Calculated properties

At the phonons alone in r2SCAN, at 300 K level, tetragonal As1 Pt3 Tl1 (P4mm, tetragonal) shows a mean free path of electrons at 300 K in r2SCAN of 18.8 nm.
At the DFT-PBEsol level, hexagonal MgB2 (at 5 gigapascals) shows a density of states within about 0.2 eV of the Fermi level of 0.228 states/eV per atom, a mean Fermi velocity of 8.515 10⁵ m/s, a Drude plasma energy (mean over directions) of 7.251 eV, a Drude plasma energy (in the basal plane) of 7.373 eV, a Drude plasma energy (along c) of 7.000 eV and a resistivity times mean free path, ρλ (mean over directions) of 8.720 10⁻¹⁶ Ω m². In the lab, MgB2 (P6/mmm) shows a plasma energy of 6.3 eV (roughly, along c, from the spectral weight below 1.7 eV, at room temperature, by ellipsometry and reflectivity, on a single crystal). In the lab, MgB2 (P6/mmm) at ambient pressure shows a plasma energy of 6.3 eV (in the basal plane, 295 K, ellipsometry and reflectivity).
At the r2SCAN+U level, CsCoPdF5 (Imma) shows a density of 4.99 g/cm³ and an energy above competing phases of -2 meV/atom.
According to GW (G0W0 from PBE), tetragonal ordered In0.5Sc0.5N (P-4m2, tetragonal) (lattice parameters set to InGaN2 values) has a computed band gap of 2.35 eV.